Crystal  Space group  Functional  Result  experiment
FeCoAs4  P2/m  r2SCAN  energy above hull (E_hull) 18 meV atom⁻¹; cohesive energy 3.69 eV atom⁻¹; electronic density of states at the Fermi level N(E_F) 0.12 per eV per atom; band-structure Sommerfeld coefficient γ_band 1.68 mJ/(mol K²); theoretical density 7.49 g/cm³  -
Hf4NbZn5  P4/mmm  r2SCAN  energy above hull (E_hull) 60 meV atom⁻¹; cohesive energy 4.10 eV atom⁻¹; electronic density of states at the Fermi level N(E_F) 0.22 per eV per atom; band-structure Sommerfeld coefficient γ_band 5.2 mJ/(mol K²); theoretical density 10.87 g/cm³; formation energy per atom including spin-orbit coupling -0.176 eV atom⁻¹  -
Ba8PdSn2  C2/m  r2SCAN  energy above hull (E_hull) 76 meV atom⁻¹; cohesive energy 2.92 eV atom⁻¹; electronic density of states at the Fermi level N(E_F) 0.65 per eV per atom; band-structure Sommerfeld coefficient γ_band 16.8 mJ/(mol K²); theoretical density 4.91 g/cm³; formation energy per atom including spin-orbit coupling -0.473 eV atom⁻¹  -
Eu3Sc2Sb3O14  Cm  r2SCAN  energy above hull (E_hull) 0.0 meV atom⁻¹; cohesive energy 5.55 eV atom⁻¹; electronic density of states at the Fermi level N(E_F) 0.70 per eV per atom; band-structure Sommerfeld coefficient γ_band 36.3 mJ/(mol K²); theoretical density 6.57 g/cm³; formation energy per atom including spin-orbit coupling -2.727 eV atom⁻¹  -
MgZrZnAl  Pmmm  r2SCAN  energy above hull (E_hull) 55 meV atom⁻¹; cohesive energy 3.45 eV atom⁻¹; electronic density of states at the Fermi level N(E_F) 0.35 per eV per atom; band-structure Sommerfeld coefficient γ_band 3.28 mJ/(mol K²); theoretical density 4.78 g/cm³  -
CsAg4Cl7  Immm  r2SCAN+rVV10  energy above hull (E_hull) 16 meV atom⁻¹; cohesive energy 2.85 eV atom⁻¹; electronic density of states at the Fermi level N(E_F) 0.53 per eV per atom; band-structure Sommerfeld coefficient γ_band 15.0 mJ/(mol K²); theoretical density 4.60 g/cm³  -
MnNiAl2  P4/mmm  r2SCAN  energy above hull (E_hull) 57 meV atom⁻¹; cohesive energy 4.21 eV atom⁻¹; electronic density of states at the Fermi level N(E_F) 0.48 per eV per atom; band-structure Sommerfeld coefficient γ_band 4.48 mJ/(mol K²); theoretical density 5.48 g/cm³  -
Ba3PtSn3  C2/m  r2SCAN  energy above hull (E_hull) 79 meV atom⁻¹; cohesive energy 3.90 eV atom⁻¹; electronic density of states at the Fermi level N(E_F) 0.51 per eV per atom; band-structure Sommerfeld coefficient γ_band 8.33 mJ/(mol K²); theoretical density 6.61 g/cm³; formation energy per atom including spin-orbit coupling -0.810 eV atom⁻¹  -
Na2PuZrTe4  P2/m  r2SCAN+rVV10  energy above hull (E_hull) 19 meV atom⁻¹; cohesive energy 3.97 eV atom⁻¹; electronic density of states at the Fermi level N(E_F) 0.45 per eV per atom; band-structure Sommerfeld coefficient γ_band 8.40 mJ/(mol K²); theoretical density 6.15 g/cm³; formation energy per atom including spin-orbit coupling -1.204 eV atom⁻¹  -
Ca3Mg2In3  Immm  r2SCAN  energy above hull (E_hull) 71 meV atom⁻¹; cohesive energy 2.50 eV atom⁻¹; electronic density of states at the Fermi level N(E_F) 0.35 per eV per atom; band-structure Sommerfeld coefficient γ_band 6.72 mJ/(mol K²); theoretical density 4.03 g/cm³  -
VCrRhIr  Pmmm  r2SCAN  energy above hull (E_hull) 39 meV atom⁻¹; cohesive energy 5.53 eV atom⁻¹; electronic density of states at the Fermi level N(E_F) 0.64 per eV per atom; band-structure Sommerfeld coefficient γ_band 6.04 mJ/(mol K²); theoretical density 12.21 g/cm³; formation energy per atom including spin-orbit coupling -0.346 eV atom⁻¹  -
NpMn2  Fd-3m  r2SCAN  energy above hull (E_hull) 41 meV atom⁻¹; cohesive energy 3.63 eV atom⁻¹; electronic density of states at the Fermi level N(E_F) 1.01 per eV per atom; band-structure Sommerfeld coefficient γ_band 7.11 mJ/(mol K²); theoretical density 11.14 g/cm³; formation energy per atom including spin-orbit coupling -0.020 eV atom⁻¹  -
CaIn2  Imma  r2SCAN  energy above hull (E_hull) 61 meV atom⁻¹; cohesive energy 2.83 eV atom⁻¹; electronic density of states at the Fermi level N(E_F) 0.35 per eV per atom; band-structure Sommerfeld coefficient γ_band 2.46 mJ/(mol K²); theoretical density 5.47 g/cm³  -
Ag2In  C2/c  r2SCAN  energy above hull (E_hull) 12 meV atom⁻¹; cohesive energy 2.76 eV atom⁻¹; electronic density of states at the Fermi level N(E_F) 0.29 per eV per atom; band-structure Sommerfeld coefficient γ_band 2.04 mJ/(mol K²); theoretical density 9.68 g/cm³  -
BaSrMg2  P4/mmm  r2SCAN  energy above hull (E_hull) 39 meV atom⁻¹; cohesive energy 1.86 eV atom⁻¹; electronic density of states at the Fermi level N(E_F) 0.79 per eV per atom; band-structure Sommerfeld coefficient γ_band 7.48 mJ/(mol K²); theoretical density 2.89 g/cm³  -
B2 TiPt  Pm-3m  r2SCAN  energy above hull (E_hull) 172 meV atom⁻¹; cohesive energy 6.02 eV atom⁻¹; electronic density of states at the Fermi level N(E_F) 1.24 per eV per atom; band-structure Sommerfeld coefficient γ_band 5.86 mJ/(mol K²); theoretical density 12.77 g/cm³; formation energy per atom including spin-orbit coupling -0.825 eV atom⁻¹  -
La4RhSb  C2/c  r2SCAN  energy above hull (E_hull) 102 meV atom⁻¹; cohesive energy 4.71 eV atom⁻¹; electronic density of states at the Fermi level N(E_F) 0.72 per eV per atom; band-structure Sommerfeld coefficient γ_band 10.14 mJ/(mol K²); theoretical density 6.98 g/cm³; formation energy per atom including spin-orbit coupling -0.755 eV atom⁻¹  -
Zr2CuAl3  P6_3/mmc  r2SCAN  energy above hull (E_hull) 0.0 meV atom⁻¹; cohesive energy 4.91 eV atom⁻¹; electronic density of states at the Fermi level N(E_F) 0.48 per eV per atom; band-structure Sommerfeld coefficient γ_band 6.78 mJ/(mol K²); theoretical density 5.36 g/cm³  -
BaPd2As2  P4/mmm  r2SCAN  energy above hull (E_hull) 0.0 meV atom⁻¹; cohesive energy 4.05 eV atom⁻¹; electronic density of states at the Fermi level N(E_F) 0.25 per eV per atom; band-structure Sommerfeld coefficient γ_band 3.00 mJ/(mol K²); theoretical density 7.45 g/cm³  Sommerfeld coefficient 4.79 mJ/(mol K²) (from 0.45 to 5 K, from the heat capacity, on a single crystal)
Ta5Mo4Co  P4/mmm  r2SCAN  energy above hull (E_hull) 19 meV atom⁻¹; cohesive energy 6.88 eV atom⁻¹; electronic density of states at the Fermi level N(E_F) 0.66 per eV per atom; band-structure Sommerfeld coefficient γ_band 15.6 mJ/(mol K²); theoretical density 13.78 g/cm³; formation energy per atom including spin-orbit coupling -0.190 eV atom⁻¹  -
Ho2Mo2C3  C2/m  r2SCAN  energy above hull (E_hull) 0.0 meV atom⁻¹; electronic density of states at the Fermi level N(E_F) 0.22 per eV per atom; band-structure Sommerfeld coefficient γ_band 3.57 mJ/(mol K²); theoretical density 9.07 g/cm³  -
Ta4Mo3Cr  P4/mmm  r2SCAN  energy above hull (E_hull) 49 meV atom⁻¹; cohesive energy 6.64 eV atom⁻¹; electronic density of states at the Fermi level N(E_F) 0.72 per eV per atom; band-structure Sommerfeld coefficient γ_band 13.52 mJ/(mol K²); theoretical density 13.61 g/cm³; formation energy per atom including spin-orbit coupling -0.122 eV atom⁻¹  -
Sc6AsTe3S2  C2/m  r2SCAN  energy above hull (E_hull) 51 meV atom⁻¹; cohesive energy 4.95 eV atom⁻¹; electronic density of states at the Fermi level N(E_F) 0.44 per eV per atom; band-structure Sommerfeld coefficient γ_band 12.5 mJ/(mol K²); theoretical density 5.01 g/cm³; formation energy per atom including spin-orbit coupling -1.633 eV atom⁻¹  -
Li4ZrNbTe2O12  P1  r2SCAN  energy above hull (E_hull) 61 meV atom⁻¹; cohesive energy 5.02 eV atom⁻¹; electronic density of states at the Fermi level N(E_F) 0.12 per eV per atom; band-structure Sommerfeld coefficient γ_band 5.6 mJ/(mol K²); theoretical density 5.11 g/cm³; formation energy per atom including spin-orbit coupling -2.156 eV atom⁻¹  -